DFT results

formula; symmetry; case; theory; remark; result; lab value
cadmium(II) selenide; P63/mmc; -; DFT-PBE; -; V/N 23.9 Å3/atom; CdSe (P63mc): volume = 28.05 Å³/atom (diffraction)
U2Co5B4; Fmmm; -; DFT-r2SCAN; -; V/N 11.0 Å3/atom; -
antifluorite rubidium sulphide; -; +2.25% [001] uniaxial strain; DFT-r2SCAN; doubtful; hole effective mass m_h* harmonically averaged over directions 2.791 m_e; -
PbPtSe; P3121; -; DFT-r2SCAN; -; V/N 23.6 Å3/atom; -